Simulation summary

| compound | space group | system | method | remark | result | lab value |
|---|---|---|---|---|---|---|
| YAg(110) (Pm3̄m) deposited on InSb(110) (F4̄3m) | - | - | r2SCAN+rVV10 | this method failed a lab check: work of separation | work of separation 1.62 J/m² | - |
| 4H-zinc selenide | - | - | r²SCAN | - | largest Pockels coefficient 2.76 pm/V; largest n3r 44.5 pm/V; largest n3r over the permittivity along the field 4.67 pm/V | - |
| MgAl15Hf7O36(PO4) | Pm | - | r2SCAN0 | - | calculated band gap 7.41 eV | - |
| β-strontium orthosilicate | - | - | r2SCAN with HSE06 band edges | - | n type limit below conduction band 0.87 eV | - |
| K₂WO₄ (potassium tungstate) | C2/m, #12 | - | PBE+D3 | - | volume 18.4 Å³ per atom | volume = 18.36 Å³/atom (diffraction) |
| monoclinic zirconia | - | zirconium-site strontium adjacent to zirconium-site calcium | PBE0 | the host may rearrange around Ca_Zr–Sr_Zr(-2) | transition level above valence band (-2/-4) 2.46 eV | - |
| YMg₅Rh₆ | Cmmm, #65 | - | r²SCAN | - | mean Bader charge (Y) 1.55 e; mean Bader charge (Mg) 1.58 e; mean Bader charge (Rh) -1.57 e | - |
| Pm-3n Nb3Te(110) on Cmc21 Gd3GaO6(110) | - | - | r2SCAN+rVV10 with HSE06 band edges | this method failed a lab check: a barrier's change between two metals on one substrate; 4f levels left out | electron barrier 1.29 eV; hole barrier 4.03 eV | - |
| MgHf₃Rh₄ | R3̄m, #166 | - | r²SCAN | - | field gradient Vzz (Mg) 0.19 ×10²¹ V/m²; field gradient's asymmetry (Mg) 0.00; quadrupole coupling size (Mg) 0.892 MHz; highest NQR line (Mg) 0.268 MHz | - |
| Ca₂TiO₄ | Pnma, #62 | holes | HSE06 + spin-orbit coupling | - | highest power factor over relaxation time (300 K) 9.1 ×10¹⁰ W/(m K² s); highest power factor over relaxation time (600 K) 13 ×10¹⁰ W/(m K² s); highest power factor over relaxation time (900 K) 15 ×10¹⁰ W/(m K² s) | - |
| Pr₂CoSi | R3m, #160 | - | r2SCAN+rVV10 | 4f moments left out; the magnetic order is undecided | largest atomic moment 0.84 μB; magnetisation 0.06 T; size of the spin polarisation at Fermi level 56 %; lead of parallel spins over the best other order 2 meV per magnetic atom | - |
| Ni₂Ag₂In₅Bi | P3m1, #156 | +3% biaxial strain parallel to (0001), zero out-of-plane strain | r2SCAN+rVV10 | - | calculated band gap 0.00 eV | - |
| Th₅PSe₄ | I4/mmm, #139 | - | r²SCAN | - | volume 26.0 Å³ per atom | - |
| RhZnSn | P4/nmm, #129 | - | r²SCAN | - | absorption of a small sphere in water (400 to 700 nm) 19 μm²/μm³; absorption of a small sphere in water (700 to 1350 nm) 5.8 μm²/μm³ | - |
| C15H12ClN3O | P-1 | - | r2SCAN+rVV10 | - | bulk over shear modulus 2.44; longitudinal sound speed 3.69 km/s; transverse sound speed 1.90 km/s; mean sound speed 2.13 km/s; Debye temperature 299 K; minimum lattice thermal conductivity 0.93 W/(m K) | - |
| ScTaO₄ (scandium tantalate) | Pnc2, #30 | tantalum-on-scandium antisite | HSE | - | transition level above valence band (+2/+1) 4.47 eV; transition level below conduction band (+2/+1) 0.77 eV; transition level above valence band (+1/0) 4.84 eV; transition level below conduction band (+1/0) 0.40 eV; transition level above valence band (0/-1) 4.85 eV; transition level below conduction band (0/-1) 0.39 eV | - |
| KHo₂CuSe₄ | Cmcm, #63 | evaluated at temperature T = 600 K | r2SCAN+rVV10 | - | frequency below which heat is carried in 100 nm grains (50%) 42 cm-1; frequency below which heat is carried in 100 nm grains (90%) 93 cm-1 | - |
| La₂Ni₂Ge₃ | Cmcm, #63 | - | r²SCAN | - | colour CIELAB (L*) 75; colour CIELAB (a*) 1; colour CIELAB (b*) 1; colour CIELAB (C*) 2 | - |
| La2Mg4NiRu | Amm2 | - | r²SCAN | - | electrons per atom (filled shells, La 5d) 2.8; band centre from the Fermi level (filled shells, La 5d) -1.84 eV; electrons per atom (filled shells, La 4f) 0.2; band centre from the Fermi level (filled shells, La 4f) -1.24 eV; electrons per atom (filled shells, Ni 3d) 9.0; band centre from the Fermi level (filled shells, Ni 3d) -1.63 eV | - |
| SrNb(PO4)2 | C2/m | - | r²SCAN | - | field gradient Vzz (Sr) -7.10 ×10²¹ V/m²; field gradient's asymmetry (Sr) 0.56; quadrupole coupling size (Sr) 52.4 MHz; highest NQR line (Sr) 8.50 MHz; field gradient Vzz (Nb) -9.51 ×10²¹ V/m²; field gradient's asymmetry (Nb) 0.53 | - |
| MnFeAlSi | Pmmm, #47 | - | r²SCAN | - | states at the Fermi level per eV per atom of its element (Mn 3d) 0.48; states at the Fermi level per eV per atom of its element (Fe 3d) 0.43; states at the Fermi level per eV per atom of its element (Al 3p) 0.079; states at the Fermi level per eV per atom of its element (Si 3p) 0.12 | - |
| HfTa11Si24 | C2 | (001) surface | r²SCAN | - | surface energy 2.23 J/m² | - |
| C₁₇H₉Cl₂NO₃Zn | P1̄, #2 | - | r2SCAN+rVV10 | - | mean Bader charge (N) -1.35 e; mean Bader charge (H) 0.11 e; mean Bader charge (Zn) 1.23 e; mean Bader charge (C) 0.23 e; mean Bader charge (O) -1.14 e; mean Bader charge (Cl) -0.67 e | - |
| ordered RbMg₀.₅Cd₀.₅F₃ | Fm3̄m, #225 | under biaxial strain of +2.25% in the (001) plane | HSEsol | - | calculated smallest direct gap 7.008 eV | - |
| YbNiIr | Imma, #74 | - | r²SCAN | - | width of hyperbolic range 0.00 eV; mean interband ε2 from 800 to 2500 nm 55 | - |
| fluorite cadmium fluoride | Fm3̄m, #225 | - | r2SCANh | of the electrons alone, at long wavelengths | refractive index 1.59; birefringence 0.000 | refractive index = 1.56 (C1 (fluorite), at 589 nm) |
| YCo₅P₂ | Immm, #71 | - | r²SCAN | - | elastic constant (C44) 59.2 GPa; elastic constant (C55) 146 GPa; elastic constant (C66) 113 GPa | - |
| Os₂OCl₈ | C2/m, #12 | - | r2SCAN+rVV10 shifted to the HSE06 gap | - | refractive index at 589 nm (at 29° from a) 2.64; refractive index at 589 nm (along b) 2.96; refractive index at 589 nm (at 36° from c) 3.71 | - |
| ordered NaBr₀.₂Cl₀.₈ | R3̄m, #166 | - | r²SCAN | - | shear modulus 16 GPa; Young's modulus 41 GPa | - |
| C₂₂H₂₈MnN₆O₁₀S₂ | P1̄, #2 | - | r2SCAN+rVV10 | - | volume 9.6 Å³ per atom | - |
| Y₃Pt₈Au | R3m, #160 | - | r²SCAN | - | permittivity at 633 nm (ε1) 6.1; permittivity at 633 nm (ε2) 23 | - |
| La₇SbAs₅ | Cmcm, #63 | - | r2SCAN+rVV10 | - | nearest neighbours (La–As) 2.93 Å; nearest neighbours (La–Sb) 3.23 Å | - |